DFT results

CsAg3Hg2SnAs4Te2Se10 (C2, No. 5) / HSE06 / theoretical lowest direct bandgap 1.56 eV / theoretical Eg (with SOC) 1.45 eV
K4PaNb3O12 (Im-3m, No. 229) / r²SCAN / electron band mass 0.71 m0
Au4Sn3Sb (I4/mmm, No. 139) / BEEF-vdW (remark: doubtful: it includes the strain energy of another functional's geometry) / enthalpy of formation -0.1 eV atom⁻¹
gallium nitride, +1% biaxial strain in the (11-20) plane / r²SCAN / lattice parameter a 3.202 Å / c lattice constant 5.235 Å / ρ_calc 6.029 g/cm^3 / mean distance to the closest neighbouring atom 1.951 Å / minimum first-shell distance around Ga 1.951 Å / distance from gallium to the furthest atom in its first coordination sphere 1.967 Å; vs measured: unstrained GaN (P63mc): density 6.1 g/cm³ (298 K); unstrained GaN (wurtzite, P63mc): a = 3.189, c = 5.186 Å (quoted experimental value)
trirutile-type magnesium bismuthate / r²SCAN / ρ_calc 7.81 g/cm^3 / formation energy ΔEcp relative to the most competing phases 14 meV per atom / energy of cohesion 3.98 eV atom⁻¹
Zn2SnSb2(20-1) slab (C2/m, No. 12) / r²SCAN+rVV10 / work function φ 4.7 eV
Na4ZnU3N8 (R-3m, No. 166) / r²SCAN / average Bader charge of Na 0.85 e / average Bader charge of Zn 1.14 e / average Bader charge of U 2.48 e / average Bader charge of N -1.50 e
Cd5TeS4 (I-4m2, No. 119) / HSE06+D3 / mean atomic volume 26 Å³/atom
GeVF5 (C2/c, No. 15) / r²SCAN+U / ρ_calc 3.68 g/cm^3 / formation energy ΔEcp relative to the most competing phases 35 meV per atom
V3Mn4Al (Pmmm, No. 47) / r²SCAN / enthalpy of formation -0.3 eV atom⁻¹
Ta2AuZn (Cmm2, No. 35) / optB88-vdW / average DOS within approximately ±0.2 eV of the Fermi level 0.610 states/eV per atom / mean Fermi speed 4.711 10⁵ m/s
CdSn2Se2Te (P3m1, No. 156), -3% biaxial strain in the (0001) plane / PBEsol / lowest zone-center optical phonon frequency (negative if imaginary) 61.95 cm⁻¹
Cd2ZnSeTe2 (I-4m2, No. 119), +2.4% shear strain between [001] and [100] / HSE06 / lowest zone-center optical phonon frequency (negative if imaginary) 43.28 cm⁻¹
Cd2ZnSe3 (Imm2) / r²SCAN+rVV10 / bulk-to-shear modulus ratio 3.17 / longitudinal wave speed cL 3.85 km/s / shear sound velocity 1.81 km/s / mean sound speed 2.04 km/s / Debye temperature θD 205 K / κ_min 0.47 W/mK
Ba2PaZrO6 (P4/mmm, No. 123) / r²SCAN / N(EF) 0.43 per eV per atom
EuCO2Cl (C2/m, No. 12) / r²SCAN / saturation magnetization 1.05 T